{"formula": "YMoSe3", "sg": "C2/m", "xc": "r2SCAN+rVV10", "cell volume per atom [Å3/atom]": 23.6}
{"formula": "PbSi6C", "sg": "P-42m", "xc": "MACE-MPA-0 (machine-learned potential)", "remark": "doubtful: it relaxed to a cell whose proportions differ from the given one's by over 8%", "cell volume per atom [Å3/atom]": 19.1}
{"formula": "Cd2Zn2STe3", "sg": "Amm2", "xc": "PET-MAD-S 1.6 (machine-learned potential)", "cell volume per atom [Å3/atom]": 29.2}
{"formula": "LiCu2Mn6Te9", "sg": "P3m1", "xc": "DFT-r2SCAN", "cell volume per atom [Å3/atom]": 24.6}
{"formula": "V14Cr", "sg": "P42/mnm", "xc": "DFT-r2SCAN", "cell volume per atom [Å3/atom]": 13.5}
{"formula": "Al4BNP4", "sg": "R3m", "xc": "MACE-MPA-0 (machine-learned potential)", "cell volume per atom [Å3/atom]": 16.7}
{"formula": "NiAs-type ScTe", "xc": "optPBE-vdW", "cell volume per atom [Å3/atom]": 26.1}
{"formula": "ordered PbS0.5Te0.5", "sg": "R3m", "case": "(0001) plane strained biaxially by +0.5%", "xc": "DFT-r2SCAN", "cell volume per atom [Å3/atom]": 30.7}
{"formula": "GeS2", "sg": "P63mc", "experiment": "GeS2 (I-42d): volume 22.88 Å³/atom (diffraction)", "xc": "DFT (LDA)", "cell volume per atom [Å3/atom]": 18.6}
{"formula": "ordered Hg0.8Zn0.2Se0.4Te0.6", "sg": "R3m", "case": "(11-20) plane strained biaxially by -2%", "xc": "DFT-PBEsol", "cell volume per atom [Å3/atom]": 30.3}
{"formula": "Y2MgSn2", "sg": "P4/mbm", "xc": "DFT-r2SCAN", "cell volume per atom [Å3/atom]": 26.4}
{"formula": "Ba2Pt3Zn6", "sg": "P-62m", "xc": "DFT-r2SCAN", "cell volume per atom [Å3/atom]": 21.0}
{"formula": "C4H5N3O5", "sg": "P-1", "experiment": "volume 9.84 Å³/atom (170 K, diffraction)", "xc": "rVV10", "cell volume per atom [Å3/atom]": 9.5}
{"formula": "C49 ZrSi2", "experiment": "volume 16.79 Å³/atom (diffraction)", "xc": "DFT (LDA)", "cell volume per atom [Å3/atom]": 16.0}
{"formula": "SrB2O4", "sg": "P21/c", "experiment": "SrB2O4 (Pbcn): volume 12.26 Å³/atom (293 K, diffraction)", "xc": "DFT-r2SCAN", "cell volume per atom [Å3/atom]": 10.1}
{"formula": "TlCa2PuCl8", "sg": "P2/m", "xc": "r2SCAN+rVV10", "cell volume per atom [Å3/atom]": 29.8}
{"formula": "AgCd2InSe4", "sg": "I-42m", "xc": "DFT-PBEsol", "cell volume per atom [Å3/atom]": 27.7}
{"formula": "Ce2RhSi3", "sg": "P6/mmm", "experiment": "Ce2RhSi3 (P-62c): volume 20.79 Å³/atom (diffraction)", "xc": "DFT-r2SCAN", "cell volume per atom [Å3/atom]": 20.6}
{"formula": "Y4Pd", "sg": "I-42d", "xc": "DFT-r2SCAN", "cell volume per atom [Å3/atom]": 30.5}
{"formula": "Rb3AgNa2Li2Te4", "sg": "Fmm2", "xc": "DFT-PBEsol", "cell volume per atom [Å3/atom]": 32.2}
{"formula": "rock-salt HgO", "sg": "Fm-3m", "case": "started as rocksalt", "experiment": "HgO (Imm2): volume 16.13 Å³/atom (diffraction)", "xc": "MS-PBEl", "cell volume per atom [Å3/atom]": 14.8}
{"formula": "Pb5C2Ge3", "sg": "Cm", "xc": "DFT-PBEsol", "cell volume per atom [Å3/atom]": 25.7}
{"formula": "ordered In0.375Ga0.625Se0.625S0.375", "sg": "P3m1", "case": "(0001) plane strained biaxially by +1.5%", "xc": "r2SCAN+D3(BJ)", "cell volume per atom [Å3/atom]": 25.7}
{"formula": "ScRuCuIn", "sg": "Pmmm", "xc": "DFT-r2SCAN", "cell volume per atom [Å3/atom]": 16.3}
{"formula": "CrNi9Cu2", "sg": "P4/mmm", "xc": "DFT-r2SCAN", "cell volume per atom [Å3/atom]": 10.8}
{"formula": "ordered Ca4Sb0.5As2.5", "sg": "I-4", "xc": "r2SCAN+rVV10", "cell volume per atom [Å3/atom]": 25.8}
{"formula": "ordered LaNiSb0.5P0.5", "sg": "P-6m2", "xc": "DFT-r2SCAN", "cell volume per atom [Å3/atom]": 21.6}
{"formula": "Sc6AsS4", "sg": "Cmcm", "xc": "DFT-r2SCAN", "cell volume per atom [Å3/atom]": 18.6}
{"formula": "Zr6PtGa", "sg": "Pm-3", "xc": "DFT-r2SCAN", "cell volume per atom [Å3/atom]": 20.4}
{"formula": "Nb2VMn3", "sg": "P63/mmc", "case": "120° spin configuration", "xc": "DFT-r2SCAN", "remark": "doubtful", "cell volume per atom [Å3/atom]": 14.4}
{"formula": "Ce2Rh6P", "sg": "Fm-3m", "xc": "DFT-r2SCAN", "cell volume per atom [Å3/atom]": 16.5}
{"formula": "CrP4", "sg": "C2/c", "xc": "DFT-r2SCAN", "cell volume per atom [Å3/atom]": 15.5}